Calculated properties

| crystal | space group | system | functional | remark | result | expt. |
|---|---|---|---|---|---|---|
| CrCo<sub>7</sub> intermetallic | Fm-3m, No. 225 | - | r2SCAN | - | magnetisation 1.15 T; spin polarisation at Fermi level -83 % | - |
| barium copper selenide BaCu<sub>2</sub>Se<sub>2</sub> | Pnma, No. 62 | - | M06-HF | - | computed band gap 6.89 eV | optical gap = 1.8 eV (roughly, at room temperature, by optical transmission and diffuse reflectance, on a polycrystal) |
| Li2TlPS4 | I-42m | - | r2SCAN | - | field gradient Vzz (Li) 0.132 ×10²¹ V/m²; field gradient's asymmetry (Li) 0.00; quadrupole coupling size (Li) 0.128 MHz; highest NQR line (Li) 0.064 MHz; field gradient Vzz (Tl) 2.70 ×10²¹ V/m²; field gradient's asymmetry (Tl) 0.00 | - |
| RuP3O9 | P21/c | - | HSE06 | - | computed band gap 2.40 eV | - |
| NiSi (111)/cubic TaN (100) interface | - | - | r²SCAN+rVV10 | - | work of separation 2.91 J/m²; shortest distance across 1.92 Å; contact potential 1.51 eV | - |
| Pb | Fm-3m | - | HSE06 | - | elastic constant C33 54.4 GPa; elastic constant C44 19.7 GPa; elastic constant C66 19.7 GPa | C44 = 14.4 GPa (single crystal, 293 K, adiabatic, vibrating rod resonance) |
| N<sub>2</sub>H<sub>8</sub>MnF<sub>6</sub> | P6<sub>3</sub>mc, No. 186 | - | r²SCAN+U+rVV10 | - | field gradient Vzz (Mn) 0.056 ×10²¹ V/m²; field gradient's asymmetry (Mn) 0.00; quadrupole coupling size (Mn) 0.444 MHz; highest NQR line (Mn) 0.133 MHz | - |
| silver cobalt fluoride AgCoF<sub>5</sub> | C2/c, No. 15 | at a temperature of 300 K | r²SCAN+U | - | cubic forces at classical thermal displacements percent of harmonic 22; four phonon percent of heat carrying phonons scattering 25; tunnelling percent of conductivity 28 | - |
| YBiP<sub>2</sub>O<sub>8</sub> | I-4m2, No. 119 | - | r2SCAN | signs depend on the cell's orientation | ions' part of the Pockels coefficient (r13) 2.65 pm/V; ions' part of the Pockels coefficient (r51) 0.15 pm/V | - |
| CoMoGeAs | P2<sub>1</sub>/m, No. 11 | - | r2SCAN | - | volume 14.7 Å³/atom | - |
| HfNH | F-43m, No. 216 | - | HSE06 | - | computed band gap 3.02 eV | - |
| barium yttrium gallium telluride Ba<sub>2</sub>YGaTe<sub>5</sub> | Cmc2<sub>1</sub>, No. 36 | F replacing Te (F<sub>Te</sub>), 4a position with (x, y, z) = (0, 0.35, 0.68) | r²SCAN+rVV10 with HSE06 band edges | - | transition level above valence band (+1/0) 1.06 eV; transition level below conduction band (+1/0) 0.02 eV | - |
| LaRhCuAl5 | Imm2 | - | r2SCAN | - | mean Bader charge (La) 1.47 e; mean Bader charge (Rh) -4.13 e; mean Bader charge (Cu) -2.79 e; mean Bader charge (Al) 1.09 e | - |
| Ag2Cu2Al5In3 | Fmm2 | - | r²SCAN+SOC | - | density of states within about 0.4 eV of the Fermi level 0.287 states/eV per atom; energy of mixing from AgCuIn4 and AgCuAl4 in the P4/mmm structure 56.93 meV/atom | - |
| CeAcB<sub>2</sub>O<sub>6</sub> | C2/c, No. 15 | - | r²SCAN+U | - | electron density of states mass 7.3 m_e; effective density of conduction states at 300 K 5e+20 per cm³; distance to the next conduction band of its spin 0.01 eV; distance to the conduction bottom of the other spin 0.71 eV; hole density of states mass 21 m_e; effective density of valence states at 300 K 2.4e+21 per cm³ | - |
| SrMg<sub>2</sub>Ag<sub>3</sub> intermetallic | Cmcm, No. 63 | - | r2SCAN | - | interband ε2 (3 eV) 3.6; interband ε2 (5 eV) 3.1 | - |
| ZnS (001) contacted by ZrPt<sub>3</sub> | - | - | r2SCAN | - | interface energy 1.12 J/m² | - |
| palladium telluride Pd<sub>8</sub>Te | - | film with its surfaces parallel to the (110) planes, thickness ≈ 12 Å, Cu substituted for the outermost Pd | r2SCAN | - | work function 4.35 eV | - |
| Tm6Ni2Ga | Immm | (011) surface, ending in Ga over Tm and, on the other side, ending in Tm over Ni and 2 Tm | r2SCAN | - | mean surface energy 1.30 J/m²; mean tensile surface stress averaged over directions 0.9 N/m | - |
| GaTlTeS | Fmmm, No. 69 | temperature: 900, bands: hse06 | Boltzmann transport with scattering in proportion to the density of states (r²SCAN's bands fitted to HSE06's, with spin-orbit coupling) | - | Seebeck coefficient without doping at 900 K, with scattering in proportion to the density of states -222 μV/K | - |
| ordered NbSe<sub>1.5</sub>Te<sub>0.5</sub> | P-6m2, No. 187 | - | HSE06+D3(BJ) | - | lowest optical phonon at the zone centre (negative if imaginary) 16.21 cm⁻¹ | - |
| NiNaIO<sub>6</sub> | P312, No. 149 | at a temperature of 300 K | r2SCAN | - | cubic forces at classical thermal displacements percent of harmonic 13; four phonon percent of heat carrying phonons scattering 11; tunnelling percent of conductivity 1 | - |
| strontium copper silicide SrCu<sub>3</sub>Si<sub>2</sub> | P6<sub>3</sub>/mmc, No. 194 | As replacing Si (As<sub>Si</sub>), sublattice concentration 1/12 | PET-OMat-S (machine-learned potential) | - | substitution energy -0.36 eV | - |
| YSeI | Pmmn, No. 59 | biaxially strained by -3% in the (001) plane | HSE06+D3 | - | lowest optical phonon at the zone centre (negative if imaginary) 38.63 cm⁻¹ | - |